Calculated properties

Task: estimate the r2SCAN meta-GGA result for GaPdPt (Pnma).
Answer: colour parameter L* 82, a* coordinate in CIELAB color space 0.00, CIE 1976 b* coordinate 8 and CIELAB chroma C* 8

Task: estimate the r²SCAN+rVV10 result for Sb$_{2}$AsS$_{2}$(20$\bar{1}$) (C2/m)/SnO(001) (P4/nmm).
Answer: work of separation W$_{sep}$ 0.339 J/m², shortest interatomic distance across the interface 3.44 Å and interface dipole 0.278 eV

Task: estimate the r²SCAN+rVV10 result for C6H5IO (P21/c).
Answer: electron DOS effective mass 1.4 m_e, effective conduction band density of states (300 K) 4.3e+19 cm⁻³, CB1–CB2 separation 0.13 eV, hole effective mass 1.9 m_e, hole DOS effective mass 4.1 m_e and N$_{v}$ at 300 K 2.1e+20 cm⁻³

Task: estimate the HSE06 + SOC result for GeTe (Pnma).
Answer: undoped Seebeck coefficient α at 300 K (scattering rate ∝ DOS) 114 uV/K, undoped Seebeck coefficient α at 600 K (scattering rate ∝ DOS) -15 uV/K and undoped Seebeck coefficient α at 900 K (scattering rate ∝ DOS) -61 uV/K

Task: estimate the r²SCAN+rVV10 with HSE06 band edges result for the Sr$_{2}$Ta$_{2}$O$_{7}$(010) (Cmcm)/CoF$_{2}$(100) (P4$_{2}$/mnm) interface.
Answer: band offset VBM(film) − VBM(substrate) -0.342 eV and band offset CBM(film) − CBM(substrate) -0.952 eV

Q: What does HSE06 hybrid DFT give for Si$_{Al}$ in AlGaO$_{4}$Zn (Imma)?
A: The (0/+) charge transition level above the VBM is 5.05 eV and the donor ionization energy (0/+) is 0.05 eV.

Q: What does r2SCAN meta-GGA give for Au$_{7}$Cu$_{2}$Ga$_{2}$ (C2/m)?
A: The 3d orbital population per Cu atom (occupied states) is 9.8, the mean energy of the filled copper 3d states measured from the Fermi level is -2.87 eV, the 5d orbital population per Au atom (occupied states) is 9.7, the mean energy of the filled gold 5d states measured from the Fermi level is -4.58 eV, the 4s orbital population per Ga atom (occupied states) is 1.4 and the mean energy of the filled gallium 4s states measured from the Fermi level is -6.76 eV.

Q: What does r²SCAN+U shifted to the HSE06 gap give for GaIrMnO$_{6}$ (C2/c)?
A: The theoretical energy difference ΔE (absorption onset minus band gap) is 0.01 eV, the lowest photon energy with direct absorption coefficient α$_{dir}$ ≥ 10 μm⁻¹ is 1.52 eV, the direct absorption coefficient at 589 nm is 60 per μm and the ideal solar cell efficiency η (thickness L = 0.5 μm, direct absorption) is 32.6 %.

Task: estimate the r2SCAN meta-GGA result for Ba$_{2}$Ge$_{3}$InPt$_{4}$ (P$\bar{4}$m2).
Answer: mean Bader basin volume V$_{Bader}$ of Ba 23.8 Å3, mean Bader basin volume V$_{Bader}$ of Pt 24.6 Å3, mean Bader basin volume V$_{Bader}$ of In 18.4 Å3 and mean Bader basin volume V$_{Bader}$ of Ge 17.2 Å3

Q: What does r2SCAN meta-GGA give for AgAuBaS$_{2}$ (Cmme)?
A: The ΔE$_{hull}$ is 37 meV/atom, the cohesive energy of the solid is 3.90 eV atom⁻¹, the density ρ is 7.19 g/cc and the formation energy with SOC is -1.047 eV atom⁻¹.

Q: What does r2SCAN meta-GGA give for AsS$_{5}$Y$_{6}$ (C2/m)?
A: The bulk modulus B$_{0}$ is 96 GPa.

Task: estimate the r²SCAN+rVV10 result for HI$_{2}$Np (Cm).
Answer: minimum neptunium–hydrogen bond distance d$_{min}$ 2.35 Å and minimum hydrogen–iodine bond distance d$_{min}$ 3.18 Å

Q: What does r2SCAN meta-GGA give for the (100) face of AsGa$_{2}$P (Pca2$_{1}$) (t$_{film}$ = 10.2 Å)?
A: The surface energy σ is 0.63 J/m².

Q: What does r2SCAN meta-GGA give for Br$_{2}$Ca$_{3}$O$_{4}$Si (P$\bar{1}$)?
A: The theoretical electronic band gap is 5.17 eV.

Task: estimate the r2SCAN meta-GGA result for chalcopyrite ZnGeP2 (I-42d).
Answer: static dielectric constant 12.2
In the lab, ZnGeP2 (I-42d) shows a static permittivity of 11.48 (chalcopyrite).

Q: What does r²SCAN+rVV10 give for Ga$_{2}$AsP(001) (P$\bar{4}$m2) [zincblende (100)]/ZnGa$_{2}$Se$_{4}$(100) (I$\bar{4}$)?
A: The work of separation W$_{sep}$ is 0.67 J/m², the shortest interatomic distance across the interface is 2.51 Å and the interface dipole is -0.34 eV.

Q: What does r2SCAN meta-GGA give for Ni$_{5}$Pt$_{7}$ (Pmm2) (remark: doubtful; without LO-TO splitting)?
A: The top zone-centre optical mode is 262 cm^-1.

Q: What does r2SCAN meta-GGA give for GaIn$_{4}$N$_{5}$ (I$\bar{4}$) ((001) biaxial strain, ε = -1.2%)?
A: The V/N is 14.5 Å³/atom.

Task: estimate the r2SCAN meta-GGA result for CoCrN2 (R3m).
Answer: D(E$_{F}$) 0.44 per eV per atom

Task: estimate the Allen and Dynes's formula (on r²SCAN's linear response, with PBEsol's spin-orbit correction) result for Sr3Ir4Ga4 (I-43m).
Answer: T$_{c}$ (anisotropic Eliashberg, r2SCAN, any SOC correction included) 0.3 K, isotropic Eliashberg T$_{c}$ (r2SCAN, SOC-corrected where applicable) 0.3 K and clean-limit coherence length (r2SCAN, with any SOC correction) 709 nm

Task: estimate the r²SCAN+D3(BJ) result for KLi$_{2}$RbSe$_{2}$ (P4mm) ((110) biaxial strain, ε = +3%).
Answer: lowest zone-center optical phonon frequency (negative if imaginary) 70.99 cm^-1, average high-frequency dielectric constant 3.720 and long-wavelength index of refraction (isotropic average) 1.929

Task: estimate the r²SCAN+rVV10 result for Nd$_{2}$Te$_{3}$ (Pnma).
Answer: V/N 32.5 Å³/atom
In experiments on it, the volume is 31.72 Å³/atom (153 K, diffraction).

Q: What does r²SCAN+rVV10 give for amorphous Ga43Sn26In25W6 oxide (remark: a learned potential made the glass; this method failed its lab check; its conductivities tend to be low)?
A: The Allen-Feldman thermal conductivity at 300 K is 0.772 W m⁻¹ K⁻¹ and the heat diffusivity at 300 K is 0.314 mm²/s.

Task: estimate the r2SCAN meta-GGA result for Na3SbS4 (I-43m).
Answer: powder SHG coefficient 12.5 pm/V, maximum SHG coefficient d for parallel pump and harmonic polarizations 17.1 pm/V, refractive index n 2.089 and Miller's delta 0.329 pm/V

Task: estimate the optB88-vdW result for Nb substituting for Sc (3-fold site) in Sc3C2Sb (P63/mmc) (1 in 18) (remark: doubtful: it includes the strain energy of another functional's geometry).
Answer: ΔE$_{sub}$ -0.83 eV

Task: estimate the r2SCAN meta-GGA result for CaMgGa (Pnma).
Answer: colour parameter L* 83, a* coordinate in CIELAB color space 2, CIE 1976 b* coordinate 4 and CIELAB chroma C* 5

Q: What does r2SCAN meta-GGA give for CaZnUO5 (P21/m)?
A: The net spin moment is 0.00 μ_B/atom.

Q: What does r2SCAN meta-GGA give for tetragonal CuO$_{2}$Sr?
A: The square root of the per-axis mean-square displacement (MSD) of Sr at 298 K is 0.072 Å, the square root of the per-axis mean-square displacement (MSD) of Cu at 298 K is 0.069 Å and the square root of the per-axis mean-square displacement (MSD) of O at 298 K is 0.084 Å.

Q: What does r²SCANh give for Ag$_{2}$BeSnTe$_{4}$ (I$\bar{4}$2m)?
A: The theoretical electronic band gap is 0.39 eV.

Q: What does r²SCAN shifted to the HSE06 gap give for Rb2Zr(PO4)2 (P-3)?
A: The refractive index perpendicular to the c axis at 589 nm is 1.61 and the refractive index for 589 nm light polarised parallel to the c-axis is 1.60.

Task: estimate the r2SCAN meta-GGA result for Fe$_{5}$RhTa$_{6}$ (Immm).
Answer: D(E$_{F}$) 0.65 per eV per atom

Task: estimate the SevenNet-0 (machine-learned potential) result for SmNi2B2C (I4/mmm).
Answer: V/N 11.2 Å³/atom